Simulation summary

We ran r²SCAN on V3Ga2O8 in Cmce and found that its energy above hull is 37 meV/atom, its cohesive energy is 5.67 eV/atom, its states at Fermi level is 0.17 per eV per atom, its unenhanced Sommerfeld coefficient is 5.1 mJ/(mol K²) and its density is 5.04 g/cm³. When GaZnCa in C2/m is calculated with r²SCAN, the energy above hull is 8 meV/atom, the cohesive energy is 2.61 eV/atom, the states at Fermi level is 0.38 per eV per atom, the unenhanced Sommerfeld coefficient is 2.70 mJ/(mol K²) and the density is 4.68 g/cm³. When ScAgCsTe3 in P2_1/m is calculated with r²SCAN+rVV10, the energy above hull is 34 meV/atom, the cohesive energy is 3.61 eV/atom, the states at Fermi level is 0.29 per eV per atom, the unenhanced Sommerfeld coefficient is 4.08 mJ/(mol K²), the density is 5.43 g/cm³ and the formation energy with spin-orbit coupling is -1.003 eV/atom. We ran r²SCAN on InRh4Ti3 in R-3m and found that its energy above hull is 3 meV/atom, its cohesive energy is 5.57 eV/atom, its states at Fermi level is 0.64 per eV per atom, its unenhanced Sommerfeld coefficient is 12.16 mJ/(mol K²) and its density is 9.04 g/cm³. We ran r²SCAN on Ir4Ca3Ge4 in I-43m and found that its energy above hull is 0.0 meV/atom, its cohesive energy is 5.32 eV/atom, its states at Fermi level is 0.59 per eV per atom, its unenhanced Sommerfeld coefficient is 15.3 mJ/(mol K²), its density is 8.99 g/cm³ and its formation energy with spin-orbit coupling is -0.732 eV/atom. Experimentally, it has a Sommerfeld coefficient of 25 mJ/(mol K²) (roughly, at low temperatures, from the heat capacity, on a polycrystal). When Ag3TeSe2 in P2_1/m is calculated with r²SCAN+rVV10, the energy above hull is 68 meV/atom, the cohesive energy is 2.93 eV/atom, the states at Fermi level is 0.36 per eV per atom, the unenhanced Sommerfeld coefficient is 5.16 mJ/(mol K²), the density is 6.94 g/cm³ and the formation energy with spin-orbit coupling is -0.029 eV/atom. When ThSiH in Cmcm is calculated with r²SCAN, the energy above hull is 0.0 meV/atom, the cohesive energy is 5.01 eV/atom, the states at Fermi level is 0.41 per eV per atom, the unenhanced Sommerfeld coefficient is 2.91 mJ/(mol K²), the density is 8.64 g/cm³ and the formation energy with spin-orbit coupling is -0.698 eV/atom. When PtPd2Ti3 in P4/mmm is calculated with r²SCAN, the energy above hull is 37 meV/atom, the cohesive energy is 5.35 eV/atom, the states at Fermi level is 0.73 per eV per atom, the unenhanced Sommerfeld coefficient is 10.38 mJ/(mol K²), the density is 9.90 g/cm³ and the formation energy with spin-orbit coupling is -0.691 eV/atom. We ran r²SCAN on Ni13Ga9 in C2/m and found that its energy above hull is 0.0 meV/atom, its cohesive energy is 4.29 eV/atom, its states at Fermi level is 0.45 per eV per atom, its unenhanced Sommerfeld coefficient is 23.5 mJ/(mol K²) and its density is 8.78 g/cm³. We ran r²SCAN on AuSb in Cm and found that its energy above hull is 39 meV/atom, its cohesive energy is 2.99 eV/atom, its states at Fermi level is 0.34 per eV per atom, its unenhanced Sommerfeld coefficient is 1.60 mJ/(mol K²), its density is 11.27 g/cm³ and its formation energy with spin-orbit coupling is -0.007 eV/atom. When ZnBa2Ge2 in C2/m is calculated with r²SCAN, the energy above hull is 73 meV/atom, the cohesive energy is 3.23 eV/atom, the states at Fermi level is 0.04 per eV per atom, the unenhanced Sommerfeld coefficient is 0.45 mJ/(mol K²) and the density is 5.68 g/cm³. When Al4Au5Cu in Immm is calculated with r²SCAN, the energy above hull is 79 meV/atom, the cohesive energy is 3.81 eV/atom, the states at Fermi level is 0.23 per eV per atom, the unenhanced Sommerfeld coefficient is 5.4 mJ/(mol K²), the density is 11.51 g/cm³ and the formation energy with spin-orbit coupling is -0.296 eV/atom. When SnRu2Ce2 in Cmmm is calculated with r²SCAN, the energy above hull is 64 meV/atom, the cohesive energy is 5.32 eV/atom, the states at Fermi level is 0.70 per eV per atom, the unenhanced Sommerfeld coefficient is 8.20 mJ/(mol K²), the density is 9.07 g/cm³ and the formation energy with spin-orbit coupling is -0.561 eV/atom. We ran r²SCAN on Mo2C in P-3m1 and found that its energy above hull is 66 meV/atom, its cohesive energy is 6.36 eV/atom, its states at Fermi level is 0.45 per eV per atom, its unenhanced Sommerfeld coefficient is 3.18 mJ/(mol K²) and its density is 9.04 g/cm³. Measurements on Mo2C (P-3m1) find a density of 9.06 g/cm³ (Mo2C type, hexagonal, x-ray). Measurements on Mo2C (alpha-Mo2C, orthorhombic, Pbcn) find a Sommerfeld coefficient of 6.81 mJ/(mol K²) (polycrystal, nominal composition Mo0.65C0.35, calorimetry). Measurements on Mo2C (β, hexagonal, P63/mmc) find a cohesive energy of 7.18 eV per atom (atomization energy from thermochemical data at 298 K). We ran r²SCAN on Pd2ThEu in P2_1/m and found that its energy above hull is 0.0 meV/atom, its cohesive energy is 4.84 eV/atom, its states at Fermi level is 0.77 per eV per atom, its unenhanced Sommerfeld coefficient is 7.24 mJ/(mol K²), its density is 9.90 g/cm³ and its formation energy with spin-orbit coupling is -0.777 eV/atom. When InZnPd6 in P4/mmm is calculated with r²SCAN, the energy above hull is 56 meV/atom, the cohesive energy is 3.94 eV/atom, the states at Fermi level is 0.90 per eV per atom, the unenhanced Sommerfeld coefficient is 16.96 mJ/(mol K²) and the density is 11.13 g/cm³. We ran r²SCAN on Ga4Cu4Hf3 in Immm and found that its energy above hull is 3 meV/atom, its cohesive energy is 4.59 eV/atom, its states at Fermi level is 0.29 per eV per atom, its unenhanced Sommerfeld coefficient is 7.5 mJ/(mol K²), its density is 10.46 g/cm³ and its formation energy with spin-orbit coupling is -0.407 eV/atom. When MnVTi in Amm2 is calculated with r²SCAN, the energy above hull is 59 meV/atom, the cohesive energy is 4.29 eV/atom, the states at Fermi level is 0.71 per eV per atom, the unenhanced Sommerfeld coefficient is 5.01 mJ/(mol K²) and the density is 5.99 g/cm³. We ran r²SCAN on Pd4LaP2 in P4_2/mnm and found that its energy above hull is 56 meV/atom, its cohesive energy is 4.77 eV/atom, its states at Fermi level is 0.81 per eV per atom, its unenhanced Sommerfeld coefficient is 13.37 mJ/(mol K²) and its density is 8.88 g/cm³. When Mg2RhGa3 in P63/mmc is calculated with r²SCAN, the energy above hull is 8 meV/atom, the cohesive energy is 3.33 eV/atom, the states at Fermi level is 0.35 per eV per atom, the unenhanced Sommerfeld coefficient is 4.98 mJ/(mol K²) and the density is 6.10 g/cm³. When Rh3TiLa2As4 in P-4m2 is calculated with r²SCAN, the energy above hull is 104 meV/atom, the cohesive energy is 5.14 eV/atom, the states at Fermi level is 0.28 per eV per atom, the unenhanced Sommerfeld coefficient is 6.7 mJ/(mol K²) and the density is 8.11 g/cm³. When CuSb in P6_3/mmc is calculated with r²SCAN, the energy above hull is 40 meV/atom, the cohesive energy is 3.18 eV/atom, the states at Fermi level is 0.44 per eV per atom, the unenhanced Sommerfeld coefficient is 2.10 mJ/(mol K²), the density is 7.99 g/cm³ and the formation energy with spin-orbit coupling is 0.042 eV/atom. We ran r²SCAN on VTi4Si3 in I4/mcm and found that its energy above hull is 20 meV/atom, its cohesive energy is 5.46 eV/atom, its states at Fermi level is 0.66 per eV per atom, its unenhanced Sommerfeld coefficient is 12.48 mJ/(mol K²) and its density is 4.63 g/cm³. We ran r²SCAN on Al6AgLa in P4/mmm and found that its energy above hull is 31 meV/atom, its cohesive energy is 3.81 eV/atom, its states at Fermi level is 0.25 per eV per atom, its unenhanced Sommerfeld coefficient is 4.80 mJ/(mol K²) and its density is 4.17 g/cm³. When AlFeCo2 in P4/mmm is calculated with r²SCAN, the energy above hull is 34 meV/atom, the cohesive energy is 4.79 eV/atom, the states at Fermi level is 0.22 per eV per atom, the unenhanced Sommerfeld coefficient is 2.04 mJ/(mol K²) and the density is 7.30 g/cm³. We ran r²SCAN+rVV10 on BiIn2 in Cmcm and found that its energy above hull is 23 meV/atom, its cohesive energy is 2.62 eV/atom, its states at Fermi level is 0.44 per eV per atom, its unenhanced Sommerfeld coefficient is 3.09 mJ/(mol K²), its density is 8.53 g/cm³ and its formation energy with spin-orbit coupling is -0.010 eV/atom. When BiIn2 (P63/mmc) is measured, the Sommerfeld coefficient is 10.62 mJ/(mol K²) (at a low temperature, by relaxation calorimetry, on a polycrystal). When Ag3Li4KCl12 in Im-3 is calculated with r²SCAN, the energy above hull is 20 meV/atom, the cohesive energy is 2.86 eV/atom, the states at Fermi level is 0.74 per eV per atom, the unenhanced Sommerfeld coefficient is 35.0 mJ/(mol K²) and the density is 3.17 g/cm³. We ran r²SCAN on AlCuPt2 in I4/mmm and found that its energy above hull is 0.0 meV/atom, its cohesive energy is 5.47 eV/atom, its states at Fermi level is 0.23 per eV per atom, its unenhanced Sommerfeld coefficient is 2.16 mJ/(mol K²), its density is 14.5 g/cm³ and its formation energy with spin-orbit coupling is -0.729 eV/atom. We ran r²SCAN on Zn5PtY2 in Cmcm and found that its energy above hull is 42 meV/atom, its cohesive energy is 3.24 eV/atom, its states at Fermi level is 0.39 per eV per atom, its unenhanced Sommerfeld coefficient is 7.44 mJ/(mol K²), its density is 7.90 g/cm³ and its formation energy with spin-orbit coupling is -0.573 eV/atom. When Al2W3GeSi3 in C2 is calculated with r²SCAN, the energy above hull is 34 meV/atom, the cohesive energy is 5.63 eV/atom, the states at Fermi level is 0.40 per eV per atom, the unenhanced Sommerfeld coefficient is 8.55 mJ/(mol K²), the density is 9.93 g/cm³ and the formation energy with spin-orbit coupling is -0.167 eV/atom. When SrLaTi2O6 in I-42m is calculated with r²SCAN+U, the energy above hull is 11 meV/atom, the states at Fermi level is 0.20 per eV per atom, the unenhanced Sommerfeld coefficient is 4.6 mJ/(mol K²) and the density is 5.73 g/cm³. We ran r²SCAN on ordered Mg1.5Zn0.5Ga in Ibam and found that its energy above hull is 65 meV/atom, its cohesive energy is 2.15 eV/atom, its states at Fermi level is 0.30 per eV per atom, its unenhanced Sommerfeld coefficient is 2.13 mJ/(mol K²) and its density is 4.02 g/cm³.